* Zr2HgBiN (P-3m1), (0001) surface: r2SCAN surface energy 0.07 J/m²
* hexagonal Li2O2 (P63/mmc): HSE06 theoretical least direct gap 4.44 eV [experimental value: optical gap = 3.0 eV (powder, 295 K, UV/Vis diffuse reflectance)]